DFT results

| Formula | Space group | System | Theory | Remark | Result | expt. |
|---|---|---|---|---|---|---|
| Na₄Be₄AsP₃ | #187 | - | r2SCAN | - | average volume per atom 17 Å³ per atom | - |
| MnSn₃S₄ | #31 | - | r2SCAN | - | magnetic moment 0.0 Bohr magnetons per atom | - |
| TaNbN2 | P4/mmm | - | vdW-DF-cx | - | E_f -1.3 eV/atom | - |
| SrCdGeS₄ | #40 | - | r2SCAN+U, scaled to measurement | - | Mn²⁺ emission energy (r2SCAN+U) 1.84 eV | - |
| BaTiF₆ (barium hexafluorotitanate) | #166 | at the lattice parameters of BaGeF₆ | PET-OMAD-S (machine-learned potential) | - | shear modulus (VRH average) 27.54 GPa; Hill-averaged Young's modulus 72.10 GPa; stiffness matrix element C11 108.0 GPa; stiffness matrix element C12 46.15 GPa; stiffness matrix element C13 30.82 GPa; stiffness matrix element C33 135.0 GPa | - |
| LiMnSi₂O₆ | #64 | - | r2SCAN+U | - | E_f -2.7 eV/atom | - |
| YbCl₂ (ytterbium(II) chloride) | #58 | - | HSE06 | - | calculated direct band gap 3.36 eV | - |
| defect chalcopyrite cadmium thioaluminate | - | indium-for-cadmium substitution, substituted fraction x = 1/5 | AM05 | - | net spin magnetization integrated over the cell 0.925 μB; largest atomic spin magnetic moment 0.260 μB | - |
| FeTe (iron(II) telluride) | #38 | - | r2SCAN | - | Fermi velocity (RMS average) 1.85 10⁵ m/s; ω_p²(majority spin) − ω_p²(minority spin) 0.0 eV² | - |
| MgHgSn | #99 | - | r2SCAN | - | solar-weighted absorptance of a planar surface 15 %; plasmonic figure of merit −ε′/ε″ at 532 nm 1.91; power reflection coefficient at 532 nm 85 %; daylight transmittance at a film thickness of 10 nm 14 %; polarised reflectance contrast ΔR at 532 nm 2 points; ω_p,mid/ω_p,max (principal values) 1 | - |
| AlSe₄S₂Br₃ | #2 | - | r2SCAN+D4 | - | lattice energy 195.7 kJ mol⁻¹ | - |
| Rb₂GeCl₂F₄ | #139 | - | r2SCAN | without LO-TO splitting | maximum zone-center phonon frequency (no LO-TO splitting) 586 cm-1 | - |
| NaAg₂HS₂ | #156 | - | r2SCAN | - | theoretical density 4.58 g/cm^3 | - |
| Ce₃Ga₂B₁₂ | #141 | - | PBEsol | - | average 4f hybridisation strength Δ in the 3 eV window just below E_F 91 meV | - |
| RuCuTi2 | P4/mmm | on the lattice of RuCuAl2 | r2SCAN | without LO-TO splitting | maximum zone-center phonon frequency (no LO-TO splitting) 377 cm-1 | - |
| GeNb₂Te₄ | #14 | orbitals: Ge Nb Te | r2SCAN+rVV10 | - | relative Te-p weight at the conduction band edge of the isolated layer 43 % | - |
| Sc3BeSi5 | P-62m | - | r2SCAN | - | theoretical density 3.28 g/cm^3; E_coh per atom 4.86 eV/atom; DOS at E_F 0.43 per eV per atom | - |
| GdNiZn | #62 | - | PBE | - | average volume per atom 18 Å³ per atom | - |
| antifluorite Li2S | Fm-3m | +1.5% biaxial strain in the (110) plane | PBEsol | without LO-TO splitting | maximum zone-center phonon frequency (no LO-TO splitting) 382 cm-1 | unstrained Li2S (Fm-3m): highest zone-centre phonon = 373 cm⁻¹ (powder, Raman spectroscopy) |
| Ba₃AsBr₃ | #47 | - | r2SCAN+rVV10 | - | E_f -2.1 eV/atom | - |
| BaAu₃ | #221 | - | PBE | - | average volume per atom 25 Å³ per atom | - |
| ScAl3N4 | Pm | - | HSE06 | - | calculated energy band gap 4.9 eV | - |
| WTaN2 | P3m1 | on the lattice of WMoN2 | r2SCAN | - | DOS within ~0.2 eV of E_F 0.722 states/eV per atom; average band velocity magnitude at E_F 2.724 10⁵ m/s; polarization-averaged intraband plasma energy 4.050 eV; intraband plasma energy for polarisation parallel to the basal plane 4.385 eV; intraband plasma frequency ω_p (E ∥ c) 3.278 eV; direction-averaged resistivity scaling figure of merit (ρ_0λ) 10.09 10⁻¹⁶ Ω m² | - |
| AlBP₂ | #160 | uniaxially strained by +1.6% along [0001] | PET-MAD-S 1.6 (machine-learned potential) | without LO-TO splitting | maximum zone-center phonon frequency (no LO-TO splitting) 691 cm-1 | - |
| TiRhAl₂ | #187 | at the lattice parameters of TiAgAl₂ | WC | - | calculated energy band gap 0.0 eV | - |
| AcAuN | #12 | - | r2SCAN+rVV10 | - | average volume per atom 22 Å³ per atom | - |
| Cu3Au-type PdCu₃ | - | - | vdW-DF-cx | doubtful | average band velocity magnitude at E_F 6.599 10⁵ m/s | - |
| ZrHfN₂ | #187 | - | PBE | - | wavenumber of the lowest-lying optical phonon at the Brillouin zone centre (negative if imaginary) 146.2 cm-1 | - |
| RbNbO₃ (rubidium niobate) | #160 | - | PBEsol | - | average volume per atom 13 Å³ per atom | RbNbO3 (P-1): volume = 17.27 Å³/atom (diffraction) |
| Ra₂LaBiO₆ | #146 | - | r2SCAN | - | average volume per atom 19 Å³ per atom | - |
| CsCl-type CuSc | - | - | PBEsol | - | theoretical density 5.448 g/cm^3; mean nearest-neighbor separation 2.780 Å; length of lattice vector a 3.210 Å; average of the 8 shortest interatomic distances from the Sc site 2.780 Å | a = 3.256 Å (CsCl type, 298 K) |
| AuIn4 | Ccce | (110) surface, 5.6 Å film | r2SCAN | - | mean nearest-neighbor separation 2.793 Å; slab thickness between the outermost nuclei 3.350 Å; minimum nearest-neighbour distance 2.736 Å | - |